{"formula": "higher manganese silicide Mn4Si7", "case": "[001] axis strained uniaxially by -0.8%", "xc": "r2SCAN", "remark": "without LO-TO splitting", "ω_max(Γ) [cm^-1]": 551}
{"formula": "infinite-layer SrCuO2", "sg": "P4/mmm, No. 123", "expt.": "SrCuO2 (Cmcm): highest zone-centre phonon 580 cm⁻¹ (single crystal, polarized far-infrared reflectivity fit)", "xc": "r2SCAN", "remark": "without LO-TO splitting", "ω_max(Γ) [cm^-1]": 515}